CaV3O5 (space group P21/m) | HSE06 hybrid DFT | computed band gap 1.37 eV
monoclinic AlAg11GdAs3Se16 (space group #6) | r²SCAN+rVV10 | formation energy from the elements -0.28 eV per atom
cubic CaCu$_4$In(331) surface (space group #216) | DFT (PBEsol) | γ$_{surf}$ 1.37 J m-2
CdZnTe2 (space group P3m1) | r²SCAN + SOC | undoped thermopower at 600 K with ∇T along a -508 μV K⁻¹ | undoped thermopower at 900 K with ∇T along a -371 μV K⁻¹ | c-axis Seebeck coefficient α$_c$ (undoped, T = 600 K) -738 μV K⁻¹ | c-axis Seebeck coefficient α$_c$ (undoped, T = 900 K) -470 μV K⁻¹
cubic ordered Zr$_{0.75}$Ti$_{0.25}$O$_2$ (space group #215) | SevenNet-l3i5 (machine-learned potential) | cell volume per atom 11.3 Å³ per atom
alpha-Al$_2$O$_3$ (space group #167), complex formed by aluminum-site gallium and aluminum-site silicon (GaAl–SiAl) | PBE0 (remark: some electrons of Ga_Al–Si_Al(-3) may be the host's own) | charge-state transition level (3-/-) referenced to the VBM 7.74 eV
cubic Al$_{20}$CeV$_2$ (space group #227) | r2SCAN meta-GGA | intraband plasma frequency 2.73 eV | RMS Fermi velocity 3.45 ×10⁵ m/s | ρλ 25.6 ×10⁻¹⁶ Ω m²
Na2Mg3Pb2 (space group Ibam), (100) surface | r2SCAN meta-GGA | γ$_{surf}$ 0.49 J m-2
Ca2Pd2Si (space group C2/c) | r2SCAN meta-GGA | Im ε$_{inter}$ at ħω = 0.5 eV 55 | Im ε$_{inter}$ at ħω = 0.75 eV 23 | Im ε$_{inter}$ at ħω = 1 eV 23 | Im ε$_{inter}$ at ħω = 1.25 eV 20 | Im ε$_{inter}$ at ħω = 1.5 eV 18 | Im ε$_{inter}$ at ħω = 2 eV 17
orthorhombic Bi$_3$O$_7$Sb (space group #20) | r2SCAN meta-GGA | Bader volume averaged over Bi sites 18.0 Å^3 | Bader volume averaged over Sb sites 9.1 Å^3 | Bader volume averaged over O sites 14.2 Å^3
trigonal C$_6$H$_{18}$ClN$_3$O$_7$S (space group #159) | r²SCAN + SOC | valence-band spin splitting 6 meV | α (VB spin splitting) 0.05 eV Å | conduction-band spin splitting 0.00 meV
monoclinic Br$_2$ClK (space group #8) | HSE06 hybrid DFT | computed minimum direct band gap 3.49 eV | computed band gap in the presence of spin-orbit coupling 3.02 eV | computed E$_g$^dir (with SOC) 3.40 eV
monoclinic In$_2$Te$_3$ (space group #9) | r²SCAN and r²SCAN+rVV10 (remark: signs depend on the cell's orientation) | EO coefficient r21 2.38 pm/V | EO coefficient r62 1.79 pm/V | EO coefficient r42 -1.47 pm/V | EO coefficient r31 -0.87 pm/V
Rb3GaSe3 (space group C2/m) | r²SCAN+rVV10 | nearest-neighbour Ga–Se distance 2.37 angstrom | nearest-neighbour Rb–Se distance 3.29 angstrom
tetragonal IrSc$_2$Zn (space group #123) | r2SCAN meta-GGA | mean imaginary dielectric constant ε₂ due to interband transitions at wavelengths of 800 to 2500 nm 29
tetragonal BeGeP$_2$ (space group #122), germanium-site promethium (PmGe) | r²SCAN with HSE06 band edges | relaxation energy for electron capture in charge state 0 0.34 eV | average phonon energy for electron capture in charge state 0 27 meV | Huang–Rhys factor S (lower bound, electron capture, q = 0) 12.6
triclinic H$_2$MoNpO$_6$ (space group #2) | r²SCAN+U | occupation n_2p per O atom 4.7 | oxygen 2p band centre (filled states only, valence band top at zero) -3.30 eV | occupation n_1s per H atom 0.3 | hydrogen 1s band centre (filled states only, valence band top at zero) -6.61 eV
tetragonal Zn2GeSiAs4 (space group I-42m, no. 121) | r2SCAN meta-GGA | vibrational free energy at 50 K 36 meV atom⁻¹ | vibrational free energy at 100 K 32 meV atom⁻¹ | vibrational free energy at 200 K 15 meV atom⁻¹ | vibrational free energy at 298 K -13 meV atom⁻¹ | vibrational free energy at 600 K -139 meV atom⁻¹ | vibrational free energy at 1000 K -366 meV atom⁻¹
orthorhombic Ca$_5$Ga$_6$O$_{14}$ (space group #36), temperature: 600 K | r2SCAN meta-GGA | κ$_{ph}$ ∥ a 1.6 W/m·K | b-axis lattice thermal conductivity 1.5 W/m·K | κ$_{lat}$ (c axis) 1.6 W/m·K
MgFeP (space group P4/nmm) | r2SCAN meta-GGA | modulus of rigidity 67.5 GPa | modulus of elasticity 167 GPa | lateral contraction ratio ν 0.24 | volumetric mass density 4.16 g cm⁻³ | bulk modulus under hydrostatic loading 105 GPa | universal elastic anisotropy (A$_U$) 0.06
rhombohedral CaF$_6$Ni (space group #148), (11$\bar{2}$0) biaxial strain, ε = +1.2% | HSE06 hybrid DFT | cell volume per atom 13.9 Å³ per atom
triclinic GaAlIn2S4 (space group P1, no. 1) | DFT (PBEsol) | compression modulus 23 GPa
rhombohedral P$_2$SrZr(10$\bar{1}$1) surface (space group #166), terminated by half a layer of Sr over P | r2SCAN meta-GGA | directionally averaged tensile surface stress 0.5 N/m
monoclinic Li$_3$O$_4$Sb (space group #13), oxygen-site carbon (CO), 4g (0.28, 0.4, 0.51), in the defect's most favourable growth limit | r²SCAN with HSE06 band edges (remark: further charges may be stable) | formation energy at the VBM for charge state +4 -4.28 eV | formation energy at the VBM for charge state +1 2.86 eV | formation energy at the VBM for charge state 0 5.56 eV | formation energy at the VBM for charge state -1 8.61 eV
tetragonal In$_3$Pd$_{12}$Y (space group #123) | r2SCAN meta-GGA | occupation n_4d per Y atom 2.0 | occupied Y 4d band centre relative to E$_F$ -2.67 eV | occupation n_4d per Pd atom 9.3 | occupied Pd 4d band centre relative to E$_F$ -2.47 eV | occupation n_5s per In atom 1.1 | occupied In 5s band centre relative to E$_F$ -5.83 eV
monoclinic AuLa$_2$Si$_2$ (space group #12) | r2SCAN meta-GGA | modulus of rigidity 43.7 GPa | modulus of elasticity 110 GPa | lateral contraction ratio ν 0.26 | volumetric mass density 7.22 g cm⁻³ | bulk modulus under hydrostatic loading 75.5 GPa | universal elastic anisotropy (A$_U$) 0.33
LaYTeO6 (space group P-31c) | r2SCAN meta-GGA | energy separation between the two highest valence bands 0.00 eV
monoclinic GeNO$_2$ (space group #6) | r2SCAN meta-GGA (remark: signs depend on the cell's orientation) | nonlinear optical coefficient d$_{11}$ -1.42 pm/V | nonlinear optical coefficient d$_{12}$ 0.37 pm/V | nonlinear optical coefficient d$_{13}$ 0.13 pm/V | nonlinear optical coefficient d$_{33}$ 0.07 pm/V | nonlinear optical coefficient d$_{31}$ -0.04 pm/V | nonlinear optical coefficient d$_{32}$ 0.03 pm/V
KNdS$_2$(0001) (R$\bar{3}$m) on an Al$_2$O$_3$(0001) (R$\bar{3}$c) substrate | r²SCAN+rVV10 | work of separation 0.716 J m-2 | shortest nearest-neighbour distance across the interface 2.49 angstrom | potential step due to the interface dipole -2.29 eV
orthorhombic HfNiPdPt (space group #47) | r2SCAN meta-GGA | occupation n_5d per Hf atom 2.9 | occupied Hf 5d band centre relative to E$_F$ -4.30 eV | occupation n_3d per Ni atom 8.9 | occupied Ni 3d band centre relative to E$_F$ -2.31 eV | occupation n_4d per Pd atom 9.2 | occupied Pd 4d band centre relative to E$_F$ -4.51 eV
rhombohedral Ca$_3$Cu$_8$Ga (space group #160) | r2SCAN meta-GGA | partial DOS of Ca 3d states at E$_F$ per eV and Ca atom 0.44 | partial DOS of Cu 3d states at E$_F$ per eV and Cu atom 0.11 | partial DOS of Ga 4s states at E$_F$ per eV and Ga atom 0.064 | partial DOS of Ga 4p states at E$_F$ per eV and Ga atom 0.68
MoSSe (space group #160), substitutionally disordered alloy | HSE06 hybrid DFT | computed band gap 1.46 eV [observed: MoSSe (P3m1): optical gap 1.68 eV (film, 1 layer, photoluminescence)]